First-principles data

Formula & Space group & Case & Functional & Remark & Result & measured \\
\hline
SrAgRhF6 & P312 & - & r²SCAN & - & n-type DOS effective mass 12 m₀; conduction band effective density of states N$_{c}$ at 300 K 1e+21 per cm³; gap to the next-higher conduction band 0.06 eV; hole mass 28 m₀; hole DOS mass m$_{dh}$ 35 m₀; effective density of states in the valence band at 300 K 5.3e+21 per cm³ & - \\
dipotassium dimolybdate (K$_{2}$Mo$_{2}$O$_{7}$) & P$\bar{1}$ & - & r²SCAN & - & √⟨u_a²⟩ of O at 298 K 0.145 Å; r.m.s. amplitude of vibration of oxygen parallel to the b axis at 298 K 0.131 Å; √⟨u_c²⟩ of O at 298 K 0.147 Å & - \\
LiCuSnO$_{4}$ & C2/m & - & r²SCAN & - & hull distance 61 meV atom⁻¹; E$_{coh}$ 4.34 eV atom⁻¹; density 5.32 g cm⁻³; formation energy with SOC -1.469 eV atom⁻¹ & - \\
tantalum(IV) oxide (TaO$_{2}$) & P2$_{1}$/c & - & r²SCAN & - & hull distance 40 meV atom⁻¹; E$_{coh}$ 7.40 eV atom⁻¹; density 10.11 g cm⁻³; formation energy with SOC -2.846 eV atom⁻¹ & TaO2 (P42/mnm): density 9950 kg/m³ \\
ordered Cs$_{0.5}$Rb$_{0.5}$Br & R$\bar{3}$m & at 3 GPa & r²SCAN & - & low-frequency dielectric constant 4.2 & - \\
PbTcCl6 & C2/m & - & r²SCAN + SOC & - & magnetic anisotropy constant K 0.065 MJ/m³; MCA energy 0.092 meV per magnetic atom & - \\
TiW$_{7}$ & Im$\bar{3}$m & - & LAK & - & DOS within ~0.4 eV of E$_{F}$ 0.435 states/eV per atom & - \\
rhombohedral diantimony tritelluride & R$\bar{3}$m & electron transport & HSE06 + SOC & - & thermopower at 600 K for a doping level of 1e+19 cm⁻³ -166 μV/K; thermopower at 600 K for a doping level of 1e+20 cm⁻³ -103 μV/K & - \\
PbSbO$_{2}$Br & Cmcm & - & r²SCAN shifted to the HSE06 gap & - & index of refraction along a at a wavelength of 589 nm 2.45; index of refraction along b at a wavelength of 589 nm 2.36; refractive index n$_{c}$ at 589 nm 2.50 & - \\
Ca$_{2}$WO$_{5}$ & C2 & - & r²SCAN & signs depend on the cell's orientation & electronic part of the linear electro-optic coefficient r$_{22}$ -0.81 pm/V; electronic part of the linear electro-optic coefficient r$_{61}$ 0.51 pm/V; electronic part of the linear electro-optic coefficient r$_{32}$ 0.48 pm/V; electronic part of the linear electro-optic coefficient r$_{43}$ 0.51 pm/V; electronic part of the linear electro-optic coefficient r$_{12}$ 0.47 pm/V; electronic part of the linear electro-optic coefficient r$_{52}$ -0.05 pm/V & - \\
Ca$_{2}$InSnN & P4/mmm & - & HSE & - & calculated bandgap energy 0.00 eV & - \\
glassy Ti-Sc-Ta-O (cation ratio Ti:Sc:Ta = 44:31:25) & - & - & r²SCAN with HSE06's shift & a learned potential made the glass & calculated E$_{g}$ (Tauc) 4.206 eV; refractive index at 633 nm 2.242 & - \\
ordered Cd$_{0.2}$Hg$_{0.2}$Zn$_{0.6}$S & R3m & - & r²SCAN & - & formation energy from the elements -0.77 eV atom⁻¹ & - \\
InSiTe$_{3}$ & P$\bar{3}$1m & C interstitial & r²SCAN+rVV10, against HSE06's band edges & - & defect donor level below the conduction band edge 0.45 eV; acceptor ionization energy 0.65 eV; deepest defect energy level (above the VBM or below the CBM, whichever is closer) 0.45 eV & - \\
C$_{18}$H$_{24}$N$_{6}$O$_{6}$S$_{2}$ & P$\bar{1}$ & - & r²SCAN+rVV10 & - & hull distance 139 meV atom⁻¹; E$_{coh}$ 4.75 eV atom⁻¹; density 1.50 g cm⁻³ & - \\
Ti$_{4}$PS$_{5}$ & C2/m & - & r²SCAN & - & P-site V$_{zz}$ -0.33 ×10²¹ V/m²; phosphorus electric field gradient (EFG) asymmetry parameter 0.89 & - \\
glassy Bi-Ge-Te-O (cation ratio Bi:Ge:Te = 44:5:51) & - & - & r²SCAN+rVV10 & a learned potential made the glass; this method failed its lab check; its conductivities tend to be low & harmonic Allen-Feldman heat conductivity at 300 K 0.464 W/(m·K); thermal diffusivity a (T = 300 K) 0.229 mm²/s & - \\
Hf$_{5}$Ge$_{4}$ & Pnma & at 600 K & r²SCAN & metallic, and in good metals electrons carry most of the heat; the lattice part leaves out scattering by electrons, so may be too high & a-axis lattice thermal conductivity of a single 100 nm grain 1.5 W/(m·K); grain-interior phonon thermal conductivity parallel to b at 100 nm grain size 1.4 W/(m·K); c-axis κ$_{ph}$ within one 100 nm crystallite 1.3 W/(m·K) & - \\
C$_{13}$H$_{20}$O$_{3}$ & P$\bar{1}$ & - & r²SCAN+rVV10 & - & nearest-neighbour bond length d(H–O) 0.98 Å; nearest-neighbour bond length d(C–H) 1.09 Å; nearest-neighbour bond length d(C–O) 1.22 Å; nearest-neighbour spacing d(C–C) 1.50 Å & - \\
Co$_{2}$Sn & P6$_{3}$/mmc & - & GGA-PBEsol & - & magnetic moment per atom 0.39 μ_B/atom & saturation moment per atom 0.2667 μB (polycrystal, 10 K, magnetometry) \\
Zr$_{2}$Ti$_{2}$CoIrSi$_{4}$ & C222 & - & LDA & doubtful: it includes the strain energy of another functional's geometry & formation energy from the elements -0.74 eV atom⁻¹ & - \\
Li3Ba2TaN4 & C2/c & - & r²SCAN & - & density 5.73 g cm⁻³; energy relative to competing phases -9 meV atom⁻¹; E$_{coh}$ 4.62 eV atom⁻¹ & - \\
CdGaSbTe & R3m & - & SevenNet-0 (machine-learned potential) & - & lowest q = 0 optical phonon frequency ν$_{opt}$ (minus sign if imaginary) 35.93 cm⁻¹ & - \\
AsSe$_{2}$ & P2$_{1}$ & - & r²SCAN+rVV10 & - & cell volume per atom 25.3 A^3/atom & - \\
Ba2AlTaO6 & R-3m & - & r²SCAN & - & hull distance 28 meV atom⁻¹; E$_{coh}$ 6.54 eV atom⁻¹; density 7.14 g cm⁻³; formation energy with SOC -3.269 eV atom⁻¹ & - \\
HRhSe2 & Pmn21 & - & rVV10 & - & lowest q = 0 optical phonon frequency ν$_{opt}$ (minus sign if imaginary) 49.06 cm⁻¹ & - \\
Ag$_{2}$BeSnTe$_{4}$ & I$\bar{4}$2m & - & r²SCAN + SOC & The undoped crystal's own electrons and holes change the coefficient by 10 μV/K or more up to 10²⁰ per cm³ at 300 K, up to 10²⁰ at 600 K and up to 10²¹ at 900 K, and the second set's often at heavier doping and lower temperature too. Those values, of which some even have their sign reversed, hang on the overlap, and on giving electrons and holes the same relaxation time. r2SCAN can close a real gap & S (undoped, 300 K) -3 μV/K; S (undoped, 600 K) -9 μV/K; S (undoped, 900 K) -10 μV/K & - \\
SrMg$_{3}$Rh & P2$_{1}$/m & - & r²SCAN & - & free-carrier plasma frequency 3.85 eV; root-mean-square Fermi velocity 5.19 ×10⁵ m/s; electrical resistivity times electron MFP 18.7 ×10⁻¹⁶ Ω m²; lowest Drude plasma frequency 3.32 eV; ω$_{p}$,max 4.42 eV; ρ × λ (best axis) 14.9 ×10⁻¹⁶ Ω m² & - \\
SrPbCdCl$_{6}$ & P4$_{2}$nm & - & r²SCAN+rVV10 & - & hull distance 71 meV atom⁻¹; E$_{coh}$ 3.45 eV atom⁻¹; density 3.80 g cm⁻³; formation energy with SOC -1.835 eV atom⁻¹ & - \\
Ru$_{2}$HfSi & Fm$\bar{3}$m & In incorporated on the Si sublattice, in the growth that favours it most & r²SCAN with HSE06 band edges & Its formation energy is below zero at every Fermi level, so either the crystal takes up this defect in bulk, or a competing phase that would limit it isn't listed & defect formation energy at mid-gap -0.54 eV & - \\
Ag$_{2}$CdCl$_{6}$ & P2$_{1}$/c & - & r²SCAN+rVV10 & - & Ag-site V$_{zz}$ -7.88 ×10²¹ V/m²; silver electric field gradient (EFG) asymmetry parameter 0.08; Cd-site V$_{zz}$ 11.1 ×10²¹ V/m²; cadmium electric field gradient (EFG) asymmetry parameter 0.25 & - \\
Cr$_{2}$MoVN$_{4}$ & P$\bar{6}$m2 & P-6m2 order with 9% unlike pairs & PBEsol+DMFT & - & largest local d moment surviving at long times in the paramagnet 0.578 μ_B; max. d-shell μ$_{inst}$ 1.984 μ_B; quasiparticle mass enhancement 1.453 & - \\